Computed values

Within r2SCAN, a silicon–oxygen divacancy (V_Si–V_O) in sinoite (disilicon dinitride oxide) (remark: the host may rearrange around v_O–v_Si(+2); a lower state of v_O–v_Si(+2) may be missing) is found to have a metastable (2+/+) charge transition level above the VBM of 1.33 eV.
KCu2VO4 (I-42m) was studied in r2SCAN, where its formation enthalpy equals -1.68 eV atom⁻¹.
Within r²SCAN+rVV10, RbLiOsCl6 (P312) is found to have an atomic volume of 27.7 Å³ per atom.
Si vacancy in orthorhombic SiP2 (Pbam) (site 4h at 0.19 0.77 0.5) was studied in r²SCAN+rVV10 with HSE06 band edges, where its number of singly occupied orbitals in the +1 charge state equals 1, its number of singly occupied orbitals in the 0 charge state equals 0.00, its number of singly occupied orbitals in the -1 charge state equals 1 and its number of singly occupied orbitals in the -2 charge state equals 0.00.
Within MACE-MPA-0 (machine-learned potential), MgPtCuGa (F-43m) is found to have a frequency of the lowest Γ-point optical mode (negative values denote imaginary frequencies) of 85.05 cm-1.
Within r2SCAN, Zr3MoRh2 (P4/mmm) is found to have a Zr 4d PDOS at E_F (states/eV/Zr atom) of 0.46, a Mo 4d PDOS at E_F (states/eV/Mo atom) of 1.02 and a Rh 4d PDOS at E_F (states/eV/Rh atom) of 0.38.
Within HISS+SOC, the (100) Cs2AgCuBr6 surface (I4/mmm) (t_film = 11.1 Å) is found to have a calculated band gap of 1.23 eV.
S on O's site next to a vacancy of Zn in wurtzite ZnO (P63mc) was studied in PBE0 (remark: S_O–v_Zn(+4) can rearrange into a lower defect; S_O–v_Zn(+4) may not be converged; S_O–v_Zn can rearrange into a lower defect), where its (4+/+) charge transition level above the VBM equals 1.34 eV.
Zn2SiS4 (I-42m) was studied in r2SCAN, where its mean longitudinal optical phonon energy equals 39 meV.
Ca2CdAsSb (Cmc2_1) was studied in SevenNet-0 (machine-learned potential), where its frequency of the lowest Γ-point optical mode (negative values denote imaginary frequencies) equals 37.81 cm-1.
A neutral Sn vacancy in D019 Fe3Sn (P63/mmc) (Sn-rich) was studied in r2SCAN, where its defect formation energy (no ionic relaxation) equals 2.41 eV and its change in total magnetic moment equals 0.6 μ_B.
Within r2SCAN, Mg2ZnCdSeTe3 (Pm) is found to have a harmonic average of the effective mass of holes over crystal directions of 0.443 m0.
Within PBEsol, lanthanum gallate (Imma) is found to have a bulk modulus B of 179 GPa. Experimentally, LaGaO3 (Pnma) has a bulk modulus of 172 GPa (isothermal equation of state from diffraction to 2.2 GPa).
Within r2SCAN, SrCoGe3 (Cmmm) is found to have a d_NN(Co–Ge) of 2.34 angstrom and a d_NN(Sr–Ge) of 3.17 angstrom.
Hf on a N-terminated diamond (111) substrate was studied in r²SCAN with HSE06 band edges (remark: this method failed its lab check), where its electron injection barrier equals 3.30 eV and its hole injection barrier equals 2.00 eV.
Within PBEsol, TeO3 (R-3c) is found to have a frequency of the lowest Γ-point optical mode (negative values denote imaginary frequencies) of 197.6 cm-1, an isotropic average of the lattice thermal conductivity tensor at 300 K of 48.85 W m⁻¹ K⁻¹, a phonon thermal conductivity κ_ph in the plane normal to c at 300 K of 41.71 W m⁻¹ K⁻¹, a c-axis component of the lattice thermal conductivity tensor at 300 K of 63.13 W m⁻¹ K⁻¹ and an average κ_L at 300 K (isotopically pure) of 50.52 W m⁻¹ K⁻¹.
LaCuZnP2 (P3m1) was studied in r²SCAN + SOC (remark: The undoped crystal's own electrons and holes change the coefficient by 10 μV/K or more up to 10¹⁸ per cm³ at 300 K, up to 10¹⁹ at 600 K and up to 10²⁰ at 900 K, and the second set's often at heavier doping and lower temperature too. Those values, of which some even have their sign reversed, hang on the gap, and on giving electrons and holes the same relaxation time. r2SCAN usually makes a gap too narrow. HSE06 gives these bands a gap of 0.48 eV), where its intrinsic S_aa(300 K) equals 59 uV/K, its intrinsic S_aa(600 K) equals 19 uV/K, its intrinsic S_aa(900 K) equals 3 uV/K, its Seebeck tensor component S_cc at 300 K without doping equals -294 uV/K, its Seebeck tensor component S_cc at 600 K without doping equals -170 uV/K and its Seebeck tensor component S_cc at 900 K without doping equals -111 uV/K.
YTi2Co3 (P4/mmm) was studied in r2SCAN, where its Drude plasma frequency equals 3.49 eV, its r.m.s. Fermi speed equals 4.49 ×10⁵ m/s, its ρ_0λ product equals 19.0 ×10⁻¹⁶ Ω m², its lowest plasma frequency ω_p equals 2.28 eV, its max. plasma freq. equals 3.97 eV and its ρ_0λ along the best axis equals 15.0 ×10⁻¹⁶ Ω m².
Within LDA, Pd9Pb (Cmmm) (compare: mixture) is found to have a calculated LDA band gap of 0.00 eV.
Within OFR2, TaMoRu3Rh3 (P-6m2) is found to have a formation enthalpy of -0.28 eV atom⁻¹.
EuPtBr6 (C2/c) was studied in r²SCAN+rVV10, where its net magnetization equals 0.36 T and its spin polarization ratio at the Fermi level equals 75 %.
Within r2SCAN, Rb6ThF12 (R-3) is found to have a net magnetization of 0.053 T and a spin polarization ratio at the Fermi level of -100 %.
NiN2S2 (C2/m) was studied in r²SCAN+rVV10, where its nickel 3d occupation number per atom equals 8.4, its nickel 3d band centre (filled states only, valence band top at zero) equals -3.03 eV, its nitrogen 2p occupation number per atom equals 3.0, its nitrogen 2p band centre (filled states only, valence band top at zero) equals -6.46 eV, its sulfur 3p occupation number per atom equals 4.3 and its sulfur 3p band centre (filled states only, valence band top at zero) equals -3.28 eV.
Ta2MnCoIr2Zn2 (P-4m2) was studied in r2SCAN, where its L* equals 75, its redness (a*) equals 0.00, its CIELAB yellow-blue coordinate b* equals -1 and its chroma C* equals 1.
Sc2IrPd (Fm-3m) was studied in r2SCAN, where its Sc 3d PDOS at E_F (states/eV/Sc atom) equals 0.42, its Ir 5d PDOS at E_F (states/eV/Ir atom) equals 0.23 and its Pd 4d PDOS at E_F (states/eV/Pd atom) equals 0.23.
Within r²SCAN+rVV10 with HSE06 band edges, the Sc2Se3 (001)/InGaP2 (112) [zincblende (110)] interface is found to have an E_v(Sc2Se3) - E_v(InGaP2) of -0.31 eV and an E_c(Sc2Se3) - E_c(InGaP2) of -0.84 eV.
YTOS (I4/mmm) was studied in DD-RSH-CAM with spin-orbit coupling, where its calculated bandgap difference (lowest direct − fundamental, DD-RSH-CAM) equals 0.00 eV.
BL CuTeBr was studied in r²SCAN+rVV10 (remark: this method failed a lab check: normal stiffness), where its normal stiffness K_n equals 67.3 GPa/nm.
Within r2SCAN, Mn2NiMoO6 (R3) (under an applied pressure of 6 GPa) (remark: doubtful) is found to have an a of 4.997 angstrom, a lattice constant c of 13.90 angstrom, a ρ of 5.973 g/cc, an average nearest-neighbor distance of 1.947 angstrom, a shortest O–X distance (X in the first shell) of 1.897 angstrom and a d_max from O to its first coordination shell of 2.157 angstrom.
Within r²SCAN+U, calcium ferrite (Pmmn) is found to have an average volume of calcium atoms by Bader partitioning of 12.7 Å3, an average volume of iron atoms by Bader partitioning of 7.6 Å3 and an average volume of oxygen atoms by Bader partitioning of 14.4 Å3.
Within r2SCAN, alpha-Si3N4 (P31c) is found to have an atomic volume of 10.4 Å³ per atom. Experiment gives Si3N4 (P31c) a volume of 10.49 Å³/atom (diffraction).
ScGaAlN3 (I4mm) (at 10 GPa) was studied in PBEsol, where its calculated direct band gap equals 0.635 eV.